{"compound": "Nb1 W4", "space_group": "#166", "method": "r2SCAN", "volume [A^3/atom]": 16.2}
{"compound": "Al8 Fe4 V1", "space_group": "#139", "system": "double counting: fixed, kelvin: 600", "method": "PBEsol+DMFT at 600 K with a fixed double counting, paramagnetic", "DMFT gap in the paramagnetic phase [eV]": 0.0, "largest persistent on-site moment along one axis in the paramagnetic DMFT solution [μB]": 1.7, "maximum DMFT instantaneous local moment √⟨m_z²⟩ [μB]": 2.52}
{"compound": "Ag1 Al1 Pt1 Ru1", "space_group": "#216", "method": "r2SCAN", "B0 [GPa]": 200}
{"compound": "Cd3 Cl4 S1", "space_group": "#164", "method": "the Bethe-Salpeter equation (on r²SCAN's bands)", "lowest singlet exciton binding energy from the Bethe–Salpeter equation [eV]": 0.334, "energy offset ΔE of the lowest optically bright exciton from the lowest singlet state [meV]": 0.000, "first bright exciton's total oscillator strength [per nm³]": 1.02}
{"compound": "LuAuAl", "space_group": "Pnma", "method": "r2SCAN", "enthalpy of formation [eV per atom]": -0.84}
{"compound": "Cl5 Rb1 Tl4", "space_group": "#63", "method": "r²SCAN+rVV10", "magnetization M [Bohr magnetons per atom]": 0.00}
{"compound": "K2 O8 P2 Zr1", "space_group": "#164", "method": "r²SCAN+rVV10", "ρ [g/cc]": 2.75, "cohesive energy (E_coh) [eV per atom]": 5.73}
{"compound": "Au1 Ge1 Sc1", "space_group": "#186", "system": "-0.5% biaxial strain in the (0001) plane", "method": "PET-OMAD-S (machine-learned potential)", "volume [A^3/atom]": 18.0, "experiment": "unstrained Au1 Ge1 Sc1 (P63mc): volume = 18.34 Å³/atom (diffraction)"}
{"compound": "sodium azide", "space_group": "#166", "method": "PBEsol", "volume [A^3/atom]": 14.5}
{"compound": "MgZnSe2", "space_group": "R-3m", "system": "-1.2% uniaxial strain along [0001]", "method": "PBEsol", "B0 [GPa]": 75}
{"compound": "Ag1 P1 S1 Te1", "space_group": "#9", "system": "arsenic dopant on a sulfur site (next to 2 P), 25% As", "method": "r²SCAN+D3(BJ)", "calculated HOMO-LUMO energy gap ΔEHL [eV]": 0.000}
{"compound": "Ba1 Pb1 Sb1", "space_group": "#166", "method": "r²SCAN+rVV10", "magnetization M [Bohr magnetons per atom]": 0.00}